DFT results

r²SCAN run on intermetallic PdAu3In2 (C2/m) finished: theoretical band gap with SOC = 0.00 eV
r²SCAN run on Ca2Ni3PdSb4 (P-4m2) finished: theoretical band gap with SOC = 0.00 eV
r²SCAN run on intermetallic LaZnSn (P-6m2) finished: theoretical band gap with SOC = 0.00 eV
r²SCAN run on PdSb2 (palladium antimonide) (Pnnm) finished: theoretical band gap with SOC = 0.00 eV [measured: PdSb2 (Pa-3): band gap 0 eV (a metal, no gap)]
r²SCAN run on Sr2SnSi2 (Cmmm) finished: theoretical band gap with SOC = 0.00 eV
r²SCAN run on HfPt9In2 (P4/mmm) finished: theoretical band gap with SOC = 0.00 eV
HSE06 run on Bi1 O4 Te1 (C2/c) finished: theoretical band gap with SOC = 0.00 eV
HSE06 run on As1 Au1 Sb2 (R-3m) finished: theoretical band gap with SOC = 0.00 eV
r²SCAN run on Hf2NbGe (hafnium niobium germanide) (P4/mmm) finished: theoretical band gap with SOC = 0.00 eV
HSE06 run on Ba2YNbO6 (barium yttrium niobium oxide) (Pn-3) finished: theoretical band gap with SOC = 4.47 eV [measured: Ba2YNbO6 (Fm-3m): band gap 3.8 eV (powder, diffuse reflectance)]
HSE06 run on Cu2PtSe4 (copper platinum selenide) (Imma) finished: theoretical band gap with SOC = 0.00 eV